insoluble anhydrite (calcium sulphate), Cl_{O} defect, at (0.17, 0.51, 0.25), Wyckoff 8g, synthesis conditions most conducive to this defect; r2SCAN with HSE06 band edges; formation energy with Fermi level at valence band top (charge +1) -0.49 eV; formation energy with Fermi level at valence band top (charge 0) 2.84 eV; formation energy with Fermi level at valence band top (charge -1) 6.77 eV
CsLuBeSe3 [Cmcm]; r2SCAN+rVV10; distance to the next valence band 0.07 eV
Sn₃GeS₄ [R3]; r2SCANh; calculated band gap 2.0 eV; vs lab value: Ge0.25Sn0.75S (Pnma): band gap = 1.27 eV (nanostructure, diffuse reflectance)
InSbS₃ [Pnma], Te_{Sb} defect; r2SCAN+rVV10 with HSE06 band edges; emission width at 300 K (hole capture at charge 0) 0.47 eV